Holmium (Ho)
Ionization energy: 581 kJ/mol

Erbium (Er)
Ionization energy: 589 kJ/mol

Thulium (Tm)
Ionization energy: 597 kJ/mol

Ytterbium (Yb)
Ionization energy: 603 kJ/mol

Lutetium (Lu)
Ionization energy: 524 kJ/mol

Hafnium (Hf)
Ionization energy: 659 kJ/mol

Tantalum (Ta)
Ionization energy: 728 kJ/mol

Tungsten (W)
Ionization energy: 759 kJ/mol

Rhenium (Re)
Ionization energy: 756 kJ/mol

Osmium (Os)
Ionization energy: 814 kJ/mol